| crystal | space group | case | method | driving force to decompose in water at pH 7 and 1.23 V [eV per atom] | share of its atoms other than O and H that dissolve or leave as gas at pH 7 and 1.23 V [%] | volume of the solids with oxygen that it turns into at pH 7 and 1.23 V, over its own |
|---|---|---|---|---|---|---|
| Zr2Si2SbTe | P4/nmm | pH: 7 | a Pourbaix diagram (r2SCAN, with tabulated energies of ions and oxides) | 7.31 | 33 | 1.1 |